r2SCAN+U+rVV10 gives triclinic K2FeBr4 (#2) a net spin moment of 0.00 Bohr magnetons per atom. r2SCAN+rVV10 predicts that CsOsHBr6 (P-1) has a net spin moment of 0.00 Bohr magnetons per atom. r²SCAN predicts that V3Ni12Zn (P4/mmm) has a net spin moment of 0.00 Bohr magnetons per atom. HSE gives trigonal Si2Te3 (#147) a net spin moment of 0.00 Bohr magnetons per atom. DFT-LDA predicts that monoclinic CoPt2Ni (#10) (biaxial ε∥ = +2.4%, (001) plane) has a net spin moment of 0.77 Bohr magnetons per atom. r2SCAN+U+rVV10 gives tetragonal Tl4Mn3Cl10 (#139) a net spin moment of 0.00 Bohr magnetons per atom. r²SCAN predicts that orthorhombic ZrNbMoN5 (#36) has a net spin moment of 0.00 Bohr magnetons per atom. HSE gives orthorhombic TlTiO(AsO4) (#33) a net spin moment of 0.00 Bohr magnetons per atom. GGA-PBEsol gives an orthorhombic U3O8(100) slab (#65) (thickness t = 3.5 Å) a net spin moment of 0.18 Bohr magnetons per atom. r²SCAN gives tetragonal Ni4Pd4Pt (#139) a net spin moment of 0.57 Bohr magnetons per atom. vdW-DF-cx predicts that MnFeS2 (P-4m2) has a net spin moment of 0.29 Bohr magnetons per atom. r²SCAN gives monoclinic TbMg4O(BO3)3 (#8) (remark: 4f moments left out) a net spin moment of 0.00 Bohr magnetons per atom. r²SCAN predicts that rhombohedral Hf2AsTe2 (#166) has a net spin moment of 0.00 Bohr magnetons per atom. When Fe2MnSi (Fm-3m) is measured, the saturation moment per atom is 0.575 μB (saturation magnetization). r²SCAN gives cubic Fe2MnSi (#225) a net spin moment of 0.00 Bohr magnetons per atom. TPSS gives monoclinic Co5Cu (#10) (biaxial ε∥ = -1.5%, (010) plane) a net spin moment of 1.35 Bohr magnetons per atom. r2SCAN+U predicts that CuRh2O4 (Fd-3m) has a net spin moment of 0.14 Bohr magnetons per atom.